DFT results

crystal	symmetry	case	theory	remark	result	experiment
amorphous ZnO/In<sub>2</sub>O<sub>3</sub>-doped SnO<sub>2</sub> (14.8 mol% ZnO and 5.8 mol% In<sub>2</sub>O<sub>3</sub>)	-	-	r2SCAN+rVV10	a learned potential made the glass	volumetric mass density 6.588 g/cm3; Young's modulus (Y) 127.269 GPa; avg. CN of cations 5.671; avg. bond length 2.068 Å; energy of formation ΔE<sub>f</sub> -1.741 eV/atom	-
AuRhWV	Pmmm, No. 47	-	mBEEF	-	cell volume per atom 14.4 Å3/atom	-
FeTaP<sub>2</sub>	Pnma, No. 62	-	r²SCAN	-	Ta 5d orbital occupancy per atom 4.2; Ta 5d-band center vs. E<sub>F</sub> (occupied states) -3.64 eV; Fe 3d orbital occupancy per atom 6.8; Fe 3d-band center vs. E<sub>F</sub> (occupied states) -2.86 eV; P 3p orbital occupancy per atom 3.6; P 3p-band center vs. E<sub>F</sub> (occupied states) -4.74 eV	-
NdKGeS<sub>4</sub>	P2<sub>1</sub>, No. 4	-	r2SCAN+rVV10	4f levels left out	E<sub>hull</sub> 0.0 meV/atom; ρ<sub>calc</sub> 3.54 g/cm3	-
monolayer α-In2Se3 (tetrahedral In down) on Co(0001)	-	-	r2SCAN+rVV10 with HSE06 band edges	the sheet didn't stay whole; this method failed a lab check: a barrier's change between two contacts, against spectra	n-type Schottky barrier height -0.042 eV; p-type Schottky barrier height 1.58 eV	-
CaCu<sub>2</sub>SiSSe<sub>3</sub>	Cm, No. 8	-	PET-OMat-S (machine-learned potential)	-	cell volume per atom 22.5 Å3/atom	-
Pt2Pb3	P-3m1	-	HSE06	-	formation energy -0.19 eV/atom	-
V<sub>2</sub>HfN	P4/nmm, No. 129	-	HSE06	-	formation energy -0.94 eV/atom	-
In8P5As3	Cm	-	PBEsol	-	formation energy -0.20 eV/atom	-
Na3LiZnTeO6	C2	-	r²SCAN	-	E<sub>hull</sub> 0.0 meV/atom; cohesion energy 3.88 eV/atom; ρ<sub>calc</sub> 4.65 g/cm3; ΔE<sub>f</sub> with SOC -1.746 eV/atom	-
C15 Ir<sub>2</sub>Ho	-	-	vdW-DF-cx	-	cell volume per atom 17.4 Å3/atom	volume = 17.51 Å³/atom (diffraction)
Bi<sub>2</sub>MgCaBa	Cmc2<sub>1</sub>, No. 36	-	r2SCAN+rVV10 and r2SCAN	-	elastic constant C<sub>11</sub> 76.1 GPa; elastic constant C<sub>12</sub> 31.2 GPa; elastic constant C<sub>13</sub> 18.8 GPa; elastic constant C<sub>22</sub> 63.3 GPa; elastic constant C<sub>23</sub> 12.5 GPa; elastic constant C<sub>33</sub> 54.3 GPa	-
Ga<sub>4</sub>Fe	Im-3m, No. 229	-	r²SCAN	-	calculated band-gap energy 0.00 eV	-
Ba<sub>2</sub>GeSe<sub>4</sub>	P2<sub>1</sub>/m, No. 11	-	GW (G0W0 from r2SCAN)	-	calculated direct band gap 2.94 eV; renormalisation factor Z at the valence-band maximum 0.78; QP weight at the CBM 0.80; calculated band gap including spin-orbit coupling 2.89 eV; calculated minimum direct band gap with spin-orbit coupling 2.89 eV	-
RuV<sub>3</sub>Nb<sub>2</sub>	Cmmm, No. 65	-	PBEsol	-	cell volume per atom 14.5 Å3/atom	-
Ni<sub>4</sub>HoAs<sub>2</sub>	P4<sub>2</sub>/mnm, No. 136	-	r²SCAN	-	cell volume per atom 13.7 Å3/atom	-
AgPdMg<sub>2</sub>	P4/mmm, No. 123	-	r²SCAN	-	cell volume per atom 16.9 Å3/atom	-
Zr<sub>3</sub>Mn<sub>2</sub>S<sub>8</sub>	C2/m, No. 12	-	r²SCAN	-	E<sub>hull</sub> 37 meV/atom; cohesion energy 5.18 eV/atom; ρ<sub>calc</sub> 3.76 g/cm3	-
monoclinic barium disilicate	-	holes	HSE06 + SOC	The holes are so heavy that they may hop rather than move in bands, which the calculation assumes	S at carrier concentration 1e+18 cm⁻³ and T = 600 K 764 uV/K; S at carrier concentration 1e+19 cm⁻³ and T = 600 K 566 uV/K; S at carrier concentration 1e+20 cm⁻³ and T = 600 K 368 uV/K; S at carrier concentration 1e+21 cm⁻³ and T = 600 K 181 uV/K	-
Al<sub>2</sub>CoRh	Fm-3m, No. 225	-	HSE06	doubtful: it includes the strain energy of another functional's geometry	formation energy -0.89 eV/atom	-
SnCdPb<sub>2</sub>S<sub>4</sub>	P4mm, No. 99	-	PET-OMat-S (machine-learned potential)	without LO-TO splitting	maximum zone-center phonon frequency (no LO-TO splitting) 257 cm⁻¹	-
Cs<sub>2</sub>TeO<sub>4</sub> (cesium tellurate)	I-42m, No. 121	-	r2SCAN+D3(BJ)-ATM	-	frequency of the lowest Γ-point optical mode (negative values denote imaginary frequencies) 13.76 cm⁻¹; direction-averaged optical dielectric constant 2.095; static refractive index n(0) averaged over directions 1.447; birefringence Δn (n<sub>e</sub> − n<sub>o</sub>) -0.012	-
MgAl<sub>2</sub>S<sub>4</sub> (magnesium thioaluminate)	P-3m1, No. 164	-	r2SCAN+rVV10	-	cell volume per atom 20.5 Å3/atom	MgAl2S4 (Pnma): volume = 19.10 Å³/atom (diffraction)
Sr2CrPaS6	P21/c	-	r²SCAN	-	F<sub>vib</sub>(50 K) 34 meV/atom; F<sub>vib</sub>(100 K) 31 meV/atom; F<sub>vib</sub>(200 K) 13 meV/atom; F<sub>vib</sub>(298 K) -16 meV/atom; F<sub>vib</sub>(600 K) -145 meV/atom; F<sub>vib</sub>(1000 K) -375 meV/atom	-
Sr3Pt2O6	C2/c	at 300 K	r²SCAN	-	lattice thermal conductivity along the a axis 5.5 W m⁻¹ K⁻¹; κ<sub>ph</sub> ∥ b 3.3 W m⁻¹ K⁻¹; lattice thermal conductivity along the c axis 5.4 W m⁻¹ K⁻¹	-
TiN (titanium mononitride)	-	-	r2SCAN-L	-	near-Fermi-level density of states (DOS, window half-width ≈ 0.2 eV) 0.433 states/eV per atom; mean Fermi velocity ⟨v<sub>F</sub>⟩ 6.844 10⁵ m/s	-
PtRh<sub>3</sub>Ca<sub>2</sub>Sb<sub>4</sub>	P-4m2, No. 115	-	r²SCAN	-	cell volume per atom 21.6 Å3/atom	-
NdGa<sub>3</sub>(BO<sub>3</sub>)<sub>4</sub> (neodymium gallium borate)	R32, No. 155	300 K	r²SCAN	-	Λ<sub>median</sub> of heat-carrying phonons 13 nm; median group velocity of heat-carrying phonons 2.8 km s⁻¹; median phonon scattering time for heat-carrying modes 4.3 ps	-
Sr<sub>4</sub>Ba<sub>3</sub>	I4/mmm, No. 139	-	r²SCAN	-	lattice parameter a 5.008 Å; unit-cell parameter c 33.41 Å; ρ<sub>calc</sub> 3.022 g/cm3; ⟨d<sub>NN</sub>⟩ 4.242 Å; shortest interatomic contact 4.210 Å	-
MgV2O4	I41/a	neutral Mg vacancy, Mg-rich	r2SCAN+U	-	net moment change 0.0 Bohr magnetons	-
BaGeP<sub>2</sub>	I-42d, No. 122	temperature: 300	Boltzmann equation in r2SCAN+rVV10	-	average κ<sub>lat</sub> (r2SCAN+vdW, 300 K) 1.64 W m⁻¹ K⁻¹; minimum over directions of the lattice thermal conductivity κ<sub>l</sub> at 300 K from r2SCAN Boltzmann transport 1.16 W m⁻¹ K⁻¹; κ<sub>L</sub>,max/κ<sub>L</sub>,min at 300 K (r2SCAN, BTE) 1.62; average relative linewidth ⟨Γ/ω⟩ at 300 K from the r2SCAN phonon Boltzmann equation 2.70 %; proportion of κ<sub>L</sub> due to wave-like phonon tunnelling at 300 K (Boltzmann equation, r2SCAN) 7.78 %	-
In<sub>5</sub>AgCa	P4/mmm, No. 123	-	r²SCAN	-	ε<sub>2</sub> at 3 eV excluding the intraband (Drude) term 9.9; ε<sub>2</sub> at 5 eV excluding the intraband (Drude) term 3.2	-